Simulation summary

crystal & space group & system & theory & remark & result & lab value \\
\hline
Cd$_{2}$HgS$_{3}$ & #36 & S$_\text{Hg}$ defect & r2SCAN+rVV10 with HSE06 band edges & further charges may be stable & double donor level (2+/1+) above E$_{v}$ 0.15 eV; double donor level (2+/1+) below E$_{c}$ 1.46 eV; donor level (1+/0) above E$_{v}$ 0.65 eV; donor ionization energy (1+/0) 0.96 eV; transition level (0/2−) above E$_{v}$ 1.46 eV; transition level (0/2−) below E$_{c}$ 0.15 eV & - \\
Mo$_{2}$WNb & #225 & - & revTPSS & - & formation energy -0.11 eV per atom & - \\
PtNiBa$_{2}$O$_{6}$ & #156 & - & HSE06 & doubtful: it includes the strain energy of another functional's geometry & formation energy -1.68 eV per atom & - \\
Sn$_{2}$Ti$_{4}$N & #55 & - & r2SCAN & - & bare Drude plasma energy 3.09 eV; smallest principal Drude plasma energy ħω_p 1.92 eV; lowest plasmon energy 15.76 eV; solar absorptance of an opaque sample 47 %; visible transmittance T$_{vis}$ at a film thickness of 10 nm 26 %; hyperbolic bandwidth 0.00 eV & - \\
galaxite (manganese aluminate) & - & - & r2SCAN+U & - & incompressibility 199 GPa & bulk modulus = 200 GPa (single crystal, Brillouin scattering) \\
Pt$_{4}$Y$_{3}$Si$_{2}$ & #12 & - & r2SCAN & - & cell volume per atom 19.3 A^3/atom & - \\
Pt$_{3}$RhMg$_{4}$ & #123 & - & r2SCAN & - & minimum Mg–Rh interatomic distance 2.67 angstrom; minimum Mg–Pt interatomic distance 2.71 angstrom & - \\
CuAg & #123 & uniaxially strained by +2% along [100] & PBEsol & - & cell volume per atom 14.1 A^3/atom & - \\
Ti$_{4}$C$_{3}$P & #194 & - & r2SCAN & - & (ρλ)_max (worst transport axis) 41.5 ×10⁻¹⁶ Ω m² & - \\
MnNbGe & #189 & - & r2SCAN & - & cell volume per atom 15.4 A^3/atom & volume = 14.94 Å³/atom (diffraction) \\
NiTa & #129 & - & r2SCAN & - & theoretical density 13.96 g/cm³; ⟨d$_{NN}$⟩ 2.571 angstrom; cell length a 3.139 angstrom; lattice parameter c 5.785 angstrom; mean Ni-site bond distance (CN = 14) 2.785 angstrom & - \\
Cs2ZnSnTe4 & I-42m & - & r2SCAN+rVV10 & - & max. principal κ$_{L}$ (300 K, BTE, r2SCAN) 1.92 W/(m·K) & - \\